Lu (P63/mmc)
functional: DFT-r2SCAN
density of states within about 0.2 eV of the Fermi level: 1.638 states/eV per atom
mean Fermi velocity: 3.052 10⁵ m/s
shear modulus (Hill average): 30.03 GPa
Young's modulus (Hill average): 74.19 GPa
elastic constant C11: 92.71 GPa
elastic constant C12: 33.10 GPa
expt.: shear modulus 27 GPa (polycrystal, 298 K), Young's modulus 68.6 GPa, C11 86.23 GPa (single crystal, ultrasonic), C12 32 GPa (single crystal, ultrasonic)

MnVO3 (Pna21, orthorhombic)
functional: DFT-r2SCAN
density: 4.71 g/cm³
energy above competing phases: 21 meV/atom
cohesive energy: 5.67 eV/atom

ScTa3C4 (Pm-3m, cubic)
functional: DFT-r2SCAN
density: 11.72 g/cm³
cohesive energy: 8.08 eV/atom
states at Fermi level: 0.25 per eV per atom

PbHfF6 (R-3m, rhombohedral)
functional: DFT-HSE06
calculated band gap: 7.0 eV

TiRh2In (Fm-3m), on the lattice of TiCu2In
functional: DFT-PBEsol
calculated band gap: 0.0 eV

Fr2ZrAs2 (Cmc21)
functional: r2SCAN+rVV10
density: 5.70 g/cm³
energy above competing phases: 162 meV/atom

Cs6PtS2 (Pnma, orthorhombic)
functional: r2SCAN+rVV10
formation energy: -0.9 eV per atom

YO (Fm-3m, cubic)
functional: DFT-r2SCAN
density: 6.32 g/cm³
energy above competing phases: 233 meV/atom
cohesive energy: 6.47 eV/atom
states at Fermi level: 0.39 per eV per atom

FeO (Immm, orthorhombic), start: HSE06
functional: G₀W₀@HSE06
band gap by G0W0 from HSE06: 2.12 eV
least direct gap within one spin by G0W0 from HSE06: 2.67 eV
splitting of the conduction edge between the spins by G0W0 from HSE06: 0.00 eV
splitting of the valence edge between the spins by G0W0 from HSE06: 0.00 eV

InSn (P4/mmm, tetragonal)
functional: DFT-PBE
calculated band gap: 0.0 eV
expt.: InSn (phase not stated): band gap 0 eV (a metal, no gap)

rutile GeO2 (P42/mnm), (101) surface, 4.8 Å film
functional: HSE06@PBE
calculated band gap: 5.3 eV
expt.: bulk GeO2 (rutile, P42/mnm): band gap 4.68 eV

TaNI (Pmmn, orthorhombic)
functional: r2SCAN+rVV10
volume: 22 Å³ per atom